DFT results

We ran r2SCAN+rVV10 on Fe2B(001) on ZrGeO4(001) and found that its minimum distance across the interface d_min is 1.91 Å and its interfacial dipole is 0.18 eV.
When the (011) surface of ScHf2NiIr2Al3 (Amm2) (ending in half a plane of Al over HfNiAl, Al and Ir and, on the other side, ending in half a plane of Al over Ir) is calculated with r²SCAN, the mean specific surface energy is 2.11 J/m2 and the azimuthally averaged mean surface stress (tensile > 0) is 1.1 N/m.
We ran r²SCAN on the (100) surface of Co6AlSi (P4/mmm) and found that its surface energy σ is 2.14 J/m2.
When CuGeSbO5 (C2/c) is calculated with r²SCAN, the elastic constant C44 is 56.5 GPa, the elastic constant C55 is 79.5 GPa, the elastic constant C66 is 54.0 GPa, the elastic constant C15 is 42.5 GPa, the elastic constant C25 is 45.5 GPa and the elastic constant C35 is -3.2 GPa.
We ran r2SCAN shifted to the HSE06 gap on Li5Br4Cl (P3m1) and found that its threshold energy for direct absorption of 1 per micrometer is 6.27 eV, its calculated optical absorption onset relative to Eg is 0.17 eV, its threshold energy for direct absorption of 10 per micrometer is 6.99 eV, its direct-transition absorption coefficient α(589 nm) is 0.00 per μm and its ideal solar cell efficiency for a 0.5 μm thick absorber with direct absorption only is 0.0 %.
When interstitial H in BaCaGa4O8 (Imm2) (in the growth that favours it most) is calculated with r2SCAN with HSE06 band edges (remark: further charges may be stable), the ΔHf (EF = E_VBM + Eg/2) is 0.01 eV.
We ran r2SCAN+rVV10 on amorphous Ge7Se68S25 (remark: a learned potential made the glass) and found that its mass density ρm is 3.69 g cm⁻³.
We ran Boltzmann equation in r2SCAN+rVV10 on PbFCl-type bismuth oxybromide and found that its proportion of κL due to wave-like phonon tunnelling at room temperature (Boltzmann equation, r2SCAN) is 3.34 %, its κL,max/κL,min at room temperature (r2SCAN, BTE) is 5.04, its minimum over directions of the lattice thermal conductivity κl at room temperature from r2SCAN Boltzmann transport is 0.97 W/(m·K), its mean fractional phonon linewidth at room temperature from r²SCAN Boltzmann transport calculations is 3.20 % and its average lattice thermal conductivity at room temperature (r2SCAN+rVV10) is 3.59 W/(m·K).
We ran r2SCAN+rVV10 on RbAgLa2Br8 (P2/m) and found that its E_above_hull is 119 meV atom⁻¹, its cohesive energy per atom is 3.86 eV atom⁻¹ and its crystallographic density Dx is 4.23 g cm⁻³.
We ran r²SCAN on the (010) face of ZnWO4 (zinc tungstate) (P2/c, #13) and found that its surface ionisation energy is 7.46 eV.
We ran r2SCAN + spin-orbit coupling on mobile electrons in PdP2 (palladium diphosphide) (C2/c, #15) (remark: The undoped crystal's own electrons and holes change the coefficient by 10 μV/K or more up to 10¹⁸ per cm³ at 600 K and up to 10¹⁹ at 900 K, and the second set's often at heavier doping and lower temperature too. Those values hang on the gap, and on giving electrons and holes the same relaxation time. r2SCAN usually makes a gap too narrow. HSE06 gives these bands a gap of 0.99 eV) and found that its maximum PF/τ at room temperature is 18 ×10¹⁰ W/(m K² s), its maximum PF/τ at 600 K is 51 ×10¹⁰ W/(m K² s) and its maximum PF/τ at 900 K is 87 ×10¹⁰ W/(m K² s).
When the TaAl3/β-Ga2O3(001) interface is calculated with r²SCAN, the energy per unit interface area is -1.92 J/m2.
We ran r²SCAN on YMg2Cu9 (P63/mmc) and found that its per-axis rms displacement of Y atoms from equilibrium at 0 K is 0.042 Å, its per-axis rms displacement of Mg atoms from equilibrium at 0 K is 0.060 Å and its per-axis rms displacement of Cu atoms from equilibrium at 0 K is 0.044 Å.
We ran r²SCAN on Yb5Pt2 (C2/c) and found that its bulk resistivity times mean free path along the axis where the product is largest is 44.0 ×10⁻¹⁶ Ω m².
When C3H9Al3NO14P3 (Cc, #9) is calculated with r2SCAN+rVV10, the formation enthalpy is -1.80 eV atom⁻¹.
We ran r²SCAN on AuIrCa6Sr2 (Fm-3m, #225) and found that its CIE L* is 77, its CIELAB a* (+ red, − green) is 5, its b* value is -4 and its C* is 7.
We ran r2SCAN with HSE06 band edges on a missing zirconium atom in ZrY2CaO6 (R3, #146) (Δμ at the growth limit of lowest defect ΔHf) and found that its E_f(q = +4, EF = E_VBM) is 3.18 eV, its E_f(q = +3, EF = E_VBM) is 3.58 eV, its E_f(q = +2, EF = E_VBM) is 4.77 eV, its E_f(q = 0, EF = E_VBM) is 7.31 eV, its E_f(q = -1, EF = E_VBM) is 8.87 eV and its E_f(q = -2, EF = E_VBM) is 10.68 eV.
We ran r²SCAN on the Al2Zn9Ca3 (011) surface (Immm, #71) (top layer Zn, then CaZnAl) and found that its workfunction is 3.57 eV.
When C12H8FN2O2V (P-1, #2) is calculated with r2SCAN+rVV10, the number of electrons in occupied 2p states per N atom is 3.6, the occupied N 2p band center relative to the valence band maximum is -4.55 eV, the number of electrons in occupied 1s states per H atom is 0.7, the occupied H 1s band center relative to the valence band maximum is -5.80 eV, the number of electrons in occupied 3d states per V atom is 2.9 and the occupied V 3d band center relative to the valence band maximum is -3.03 eV.
When a dilute solid solution of antimony in A15 trivanadium silicide (Pm-3n, #223) is calculated with r²SCAN (remark: it replaces Si), the enthalpy of solution at saturation is 0.16 eV and the ΔV on adding the solute is 8.2 Å³ per solute atom.
We ran r2SCAN+rVV10 on Cu2Ga2Te3Se (C2) and found that its u_rms(Cu) along a at 298 K is 0.124 Å, its Cu rms displacement from equilibrium along b, ⟨u_b²⟩^(1/2), at 298 K is 0.124 Å, its rms displacement of Cu along c at 298 K is 0.126 Å, its u_rms(Ga) along a at 298 K is 0.104 Å, its Ga rms displacement from equilibrium along b, ⟨u_b²⟩^(1/2), at 298 K is 0.107 Å and its rms displacement of Ga along c at 298 K is 0.106 Å.
When PtNiSc2 (P4/mmm, #123) is calculated with r²SCAN, the plasma frequency ωp is 6.51 eV, the √⟨v_F²⟩ is 6.71 ×10⁵ m/s, the resistivity–mean free path product (ρλ) is 8.10 ×10⁻¹⁶ Ω m², the minimum plasma energy ħω_p is 6.31 eV, the maximum plasma frequency is 6.60 eV and the ρ0λ along the best axis is 8.05 ×10⁻¹⁶ Ω m².
We ran r²SCAN on IrRuScSi (F-43m, #216) and found that its density of states at the Fermi level is 0.018 per eV per atom.
We ran r²SCAN on a neutral missing oxygen atom in orthorhombic lanthanum scandate and found that its change in total cell magnetization due to one vacancy is 0.00 μ_B.
When RhTiSi (P-62m, #189) is calculated with r²SCAN, the formation enthalpy is -1.00 eV atom⁻¹.
We ran r²SCAN on α-silver gallium oxide and found that its shear modulus is 48.4 GPa, its E-modulus is 132 GPa, its Poisson's ratio ν is 0.36, its crystallographic density Dx is 7.27 g cm⁻³, its bulk modulus under hydrostatic loading is 157 GPa and its elastic anisotropy (universal index) is 7.7. As measured, it has a bulk modulus of 172 GPa (delafossite, powder, high-pressure X-ray diffraction).
We ran r²SCAN on Ag3Mg4F12 (Im-3) and found that its electric field gradient Vzz at Ag is 1.39 ×10²¹ V/m², its electric field gradient asymmetry η at the silver nucleus is 0.14, its electric field gradient Vzz at Mg is 0.26 ×10²¹ V/m², its electric field gradient asymmetry η at the magnesium nucleus is 0.00, its magnitude of CQ(Mg) is 1.25 MHz and its highest Mg NQR frequency is 0.376 MHz.
We ran r²SCAN on HfBa7N6 (Pbcn, #60) and found that its volume per atom is 23.2 Å^3/atom.
When CuRuLa4 (C2/c, #15) is calculated with r²SCAN, the absorptive part of the interband relative permittivity at 0.5 eV is 71, the absorptive part of the interband relative permittivity at 0.75 eV is 47, the absorptive part of the interband relative permittivity at 1 eV is 37, the absorptive part of the interband relative permittivity at 1.25 eV is 25, the absorptive part of the interband relative permittivity at 1.5 eV is 20 and the absorptive part of the interband relative permittivity at 2 eV is 18.
When substitutional sulfur on the oxygen site in β-beryllium oxide is calculated with HSE (remark: further charges may be stable), the (3+/4+) thermodynamic transition level above the valence band edge is 0.07 eV, the (3+/4+) thermodynamic transition level below the conduction band edge is 9.07 eV, the (+/3+) thermodynamic transition level above the valence band edge is 0.81 eV, the (+/3+) thermodynamic transition level below the conduction band edge is 8.32 eV, the (0/+) thermodynamic transition level above the valence band edge is 1.60 eV and the (0/+) thermodynamic transition level below the conduction band edge is 7.54 eV.
When sinoite (disilicon dinitride oxide) is calculated with r2SCAN shifted to the HSE06 gap, the refractive index n (λ → ∞) is 1.75, the electronic contribution to the dielectric constant is 3.07, the refractive index at 589 nm is 1.77, the double refraction at long wavelengths is 0.079, the birefringence at a wavelength of 589 nm is 0.083 and the Abbe's number is 64. When Si2ON2 (Cmc21) is measured, the refractive index is 1.855 (at 589 nm, middle principal value).
We ran r²SCAN on Sc5Ge2Bi (I4/mcm, #140) and found that its closest Sc–Ge contact distance is 2.73 Å and its closest Sc–Bi contact distance is 3.12 Å.